DFT results

We ran r2SCAN on In2GaSb3 in P2_1, no. 4 and found that its a is 4.513 angstrom, its unit cell dimension b is 7.455 angstrom and its c is 11.97 angstrom.

We ran PBEsol on RbTbSe2 in R-3m, no. 166 and found that its a is 4.183 angstrom and its c is 23.581 angstrom. In the lab, it shows a = 4.22, c = 23.631 Å (153 K, diffraction).

We ran SCAN on CaC2-type lanthanum dicarbide and found that its a is 3.947 angstrom and its c is 6.562 angstrom. In experiments on it, a = 3.934, c = 6.572 Å (CaC2 type, 297 K, neutron diffraction).

When TaNb4Ru5 in P2/m, no. 10 (at a pressure of 7.5 GPa) is calculated with r2SCAN, the a is 6.882 angstrom, the unit cell dimension b is 3.039 angstrom, the c is 7.395 angstrom, the ρ_calc is 11.43 g/cm³, the nearest-neighbor distance averaged over all atoms is 2.619 angstrom and the shortest bond length from Ta to its first coordination sphere is 2.612 angstrom.

When silane (SiH4) in C2/c, no. 15 (at a pressure of 8 GPa) is calculated with r²SCAN+rVV10, the a is 7.143 angstrom, the unit cell dimension b is 3.643 angstrom, the c is 6.988 angstrom, the ρ_calc is 1.350 g/cm³, the nearest-neighbor distance averaged over all atoms is 1.469 angstrom and the mean bond length between the Si site and its 4 nearest neighbours is 1.470 angstrom.

When europium titanate (EuTiO3) in Pm-3m, no. 221 is calculated with revPBE+D3, the a is 3.900 angstrom. As measured, it has a = 3.908 Å (295 K, laboratory powder XRD).

When tristrontium silicate (Sr3SiO5) in P4/ncc, no. 130 is calculated with HSE06, the a is 7.037 angstrom and the c is 10.74 angstrom. As measured, it has a = 6.952, c = 10.76 Å (diffraction).

We ran PBEsol on Fe6PtNi2 in P-3m1 and found that its a is 2.559 angstrom, its c is 18.69 angstrom, its ρ_calc is 10.15 g/cm³ and its nearest-neighbor distance averaged over all atoms is 2.504 angstrom.